Simulation summary

TiZn intermetallic (No. 123) by DFT-r2SCAN → states at the Fermi level per eV per atom of its element (Ti 3d) 0.83, states at the Fermi level per eV per atom of its element (Zn 3d) 0.014
Cs3RuBr7 (cesium ruthenium bromide) (No. 127) by r²SCAN+rVV10 → mean Bader charge (Cs) 0.86 e, mean Bader charge (Ru) 1.12 e, mean Bader charge (Br) -0.53 e
CaRuCuSi2 (I-4m2), -1.5% biaxial strain in the (001) plane by OFR2 (remark: doubtful) → energy relative to the unstrained cell 3.948 meV/atom
Hf2ZrSnSe8 (hafnium zirconium tin selenide) (No. 10), neutral tin on the hafnium site (site 2 of 2), 24-site supercell, all Δμ = 0 relative to the elemental phases by r²SCAN+D3(BJ) → formation energy 3.83 eV
Ag2SnCl6 (silver tin chloride) (No. 148) by rev-vdW-DF2 → volume 24.2 Å³ per atom
ordered Hg0.5Zn0.5Se (No. 31) by HSE06 with spin–orbit coupling → undoped Seebeck coefficient with scattering by density of states (600 K) -680 μV/K, undoped Seebeck coefficient with scattering by density of states (900 K) -452 μV/K
alpha-SeO2, +4.5% shear, axes [110] and [001] by r²SCAN+D3(BJ) → median energy of the optical transitions 7.220 eV, energy relative to the unstrained cell 0.747 meV/atom, shear stress 0.401 GPa
CaMgIn4S8 (calcium magnesium indium sulfide) (No. 160), p-type carriers by r²SCAN with spin–orbit coupling (remark: The undoped crystal's own electrons and holes change the coefficient by 10 μV/K or more up to 10¹⁸ per cm³ at 900 K, and the second set's often at heavier doping and lower temperature too. Those values hang on the gap, and on giving electrons and holes the same relaxation time. r2SCAN usually makes a gap too narrow. HSE06 gives these bands a gap of 1.52 eV) → Seebeck coefficient at 900 K (doping 1e+18 per cm³) 516 μV/K, Seebeck coefficient at 900 K (doping 1e+19 per cm³) 647 μV/K, Seebeck coefficient at 900 K (doping 1e+20 per cm³) 453 μV/K, Seebeck coefficient at 900 K (doping 1e+21 per cm³) 260 μV/K
SiSe2 (No. 14), selenium-site arsenic, 4e (0.42, 0.17, 0.4) by r²SCAN+rVV10 with HSE06 band edges → zero phonon line (hole capture at charge -1) 1.54 eV, relaxation energy (hole capture at charge -1) 0.32 eV, mean phonon energy (hole capture at charge -1) 43 meV, classical barrier to nonradiative capture (hole capture at charge -1) 1.16 eV, emission peak if radiative (hole capture at charge -1) 1.22 eV, emission width at 300 K (hole capture at charge -1) 0.34 eV
Ag2HgSnTeS3 (No. 8) by r²SCAN+rVV10 → vibrational free energy (50 K) 24 meV/atom, vibrational free energy (100 K) 16 meV/atom, vibrational free energy (200 K) -13 meV/atom, vibrational free energy (298 K) -53 meV/atom, vibrational free energy (600 K) -218 meV/atom, vibrational free energy (1000 K) -496 meV/atom
TiWNiAl intermetallic (No. 216) by optB88-vdW → lowest optical phonon at the zone centre (negative if imaginary) 153.6 cm⁻¹
Cs3Ta(O2)4 (No. 121) by DFT-r2SCAN → formation energy -1.57 eV per atom
RbK2GeF8 (No. 10) by r²SCAN shifted to the HSE06 gap → onset of direct absorption at 1 per μm 4.56 eV, theoretical onset above band gap 0.01 eV, onset of direct absorption at 10 per μm 4.75 eV, direct absorption at 589 nm 0.00 per μm, efficiency of an ideal solar cell 0.5 μm thick by direct absorption 0.0 %
Ni2PtSe4 (P-1) by DFT-r2SCAN → bulk modulus 86 GPa
LiCoS2 (lithium cobalt sulfide) (No. 164) by DFT-r2SCAN → hole mass (in the ab plane) 1.3 m_e, hole mass (along c) 2.2 m_e
Sc4TiN4 (I4/m) by DFT-r2SCAN → bulk modulus 178 GPa
Ba2Pd3PtSb4 (barium palladium platinum antimonide) (No. 115) by DFT-r2SCAN → permittivity at 633 nm (ε1) -3.4, permittivity at 633 nm (ε2) 9.2
Na3TlCe2Se6 (sodium thallium cerium selenide) (No. 12) by r²SCAN+rVV10 → states at Fermi level with spin-orbit coupling 1.00 per eV per atom
K2Pd(SeO4)2 (P-1) by DFT-r2SCAN → hole mass (along a) 4.8 m_e
MgYCuAsP (P3m1), 1 + 1 superlattice by vdW-DF2 → volume 21.3 Å³ per atom
In4B6O15 (R3), holes by HSE06 with spin–orbit coupling → Seebeck coefficient at 600 K (doping 1e+18 per cm³) 734 μV/K, Seebeck coefficient at 600 K (doping 1e+19 per cm³) 536 μV/K, Seebeck coefficient at 600 K (doping 1e+20 per cm³) 337 μV/K, Seebeck coefficient at 600 K (doping 1e+21 per cm³) 134 μV/K
TiW7 intermetallic (No. 229) by DFT-r2SCAN → absorption of a small sphere in water (400 to 700 nm) 12 μm²/μm³, absorption of a small sphere in water (700 to 1350 nm) 4.1 μm²/μm³
LiTaO3 (lithium tantalum oxide) (No. 62), (010)-oriented surface, outermost layer a half layer of Li, subsurface O by DFT-r2SCAN → surface energy 0.63 J/m²
KP3O8 (No. 12) by TPSS → formation energy -2.09 eV per atom
ZrNbVW (F-43m) by MACE-MPA-0 (machine-learned potential) → longitudinal speed of sound in a polycrystal 4.275 km/s, transverse speed of sound in a polycrystal 1.277 km/s, elastic Debye temperature 167.3 K
K2AgTaS4 (Fddd), electrons by HSE06 with spin–orbit coupling → highest power factor over relaxation time (300 K) 11 ×10¹⁰ W/(m K² s), highest power factor over relaxation time (600 K) 14 ×10¹⁰ W/(m K² s), highest power factor over relaxation time (900 K) 15 ×10¹⁰ W/(m K² s)
Ni8Pd intermetallic (No. 139), (100)-oriented surface, outermost layer 3 Ni, subsurface Ni2Pd by DFT-r2SCAN → surface energy 2.39 J/m²
Tl2O (R-3m) by r²SCAN+rVV10 and r²SCAN → electron Frohlich coupling 0.455, electron polaron binding 15 meV, mean longitudinal polar phonon 32 meV
NaFe4N4 (P-3m1) by r²SCAN+DMFT at 600 K with a fixed double counting → magnetic ions' share of the states at the poorer edge of the gap by DMFT, taken as 0 if there is no gap or a wide band sets it 0.00 %
zinc-blende BP by PET-MAD-S 1.6 (machine-learned potential) → volume 11.7 Å³ per atom [observed: volume 11.68 Å³/atom (diffraction)]
P2S3 (No. 14) by rev-vdW-DF2 → formation energy -0.25 eV per atom [observed: P2S3 (phase not stated): formation enthalpy -80 kJ/mol]
TaV2W2Si10 (tantalum vanadium tungsten silicide) (No. 139) by DFT-r2SCAN → quadrupole coupling size (V) 3.90 MHz, highest NQR line (V) 0.835 MHz, field gradient Vzz (W) -15.3 ×10²¹ V/m², field gradient's asymmetry (W) 0.00